First-principles data

* Ag2GeTeS2 [Imm2], conduction-band electrons: r2SCAN with spin–orbit coupling (remark: The undoped crystal's own electrons and holes change the coefficient by 10 μV/K or more up to 10¹⁸ per cm³ at 600 K and up to 10¹⁹ at 900 K, and the second set's often at heavier doping and lower temperature too. Those values hang on the gap, and on giving electrons and holes the same relaxation time. r2SCAN usually makes a gap too narrow. HSE06 gives these bands a gap of 0.97 eV) maximum S²σ/τ at 300 K for abs(S) ≥ 100 μV/K 8.7 ×10¹⁰ W/(m K² s)
* A15 Fe [Pm-3n]: r2SCAN+rVV10 density of electronic states g(E) within roughly 0.2 eV on either side of the Fermi level 0.759 states/eV per atom, spin polarization near EF -66.89 %, largest local spin magnetic moment μ_spin 2.809 Bohr magnetons [experiment: Fe (γ, Fm-3m): ordered moment = 0.7 μB (for Fe, neutron diffraction)]
* MgTiB2O6(10-17) surface [R-3]: r2SCAN+U surface energy γ 1.0 J m⁻²
* HfTeS [P3m1]: rev-vdW-DF2 magnetic moment per atom 0.0 μ_B/atom
* Fm-3m TiN(100) on P4/nmm BaHBr(001): r2SCAN+rVV10 (remark: this method failed a lab check: work of separation) W_sep 0.363 J m⁻²
* zinc silicon diarsenide [P-42c], temperature: 300: r2SCAN+rVV10 max. principal κL (300 K, BTE, r2SCAN) 21.70 W/mK, isotopically pure average lattice thermal conductivity at 300 K (r2SCAN, BTE) 22.42 W/mK, 4-phonon to total scattering rate ratio for heat-carrying modes (phonon BTE, r2SCAN, 300 K) 9.6 %, cutoff MFP giving half of the total lattice thermal conductivity at 300 K by the BTE with the r2SCAN meta-GGA 289.3 nm, aa component of the lattice thermal conductivity tensor at 300 K (BTE with r2SCAN force constants) 21.70 W/mK, phonon thermal conductivity along b at 300 K from r²SCAN Boltzmann transport calculations 21.70 W/mK [experiment: ZnSiAs2 (I-42d): thermal conductivity = 14 W/(m K) (300 K)]
* KCdSb [P4/nmm], Cd on K's site, in the growth that favours it most: r2SCAN+rVV10 with HSE06 band edges formation energy (EF = Eg/2) 0.81 eV
* Sn2PtFeTa2 [I-42d]: r2SCAN stiffness matrix element C11 293 GPa, stiffness matrix element C12 131 GPa, stiffness matrix element C13 123 GPa, stiffness matrix element C33 295 GPa, stiffness matrix element C44 81.9 GPa, stiffness matrix element C66 75.0 GPa
* BaGeO2 [Cmcm]: HSE06 calculated minimum direct band gap 1.42 eV, D_calc 5.00 g cm⁻³
* PdHf2P [Cmcm]: SevenNet-l3i5 (machine-learned potential) average volume per atom 18 Å^3/atom
* WTiO4(111) surface [Cmmm], top layer 2 O, then TiW, from the bulk band edges: r2SCAN+U valence band maximum below the vacuum level 5.0 eV
* alpha-B [R-3m], +0.8% uniaxial strain along [11-20]: r2SCAN (remark: doubtful: two programs disagree under PBEsol) effective mass of electrons 0.63 m_0 [experiment: unstrained B (β-rhombohedral, R-3m): electron mass = 4.5 m_e]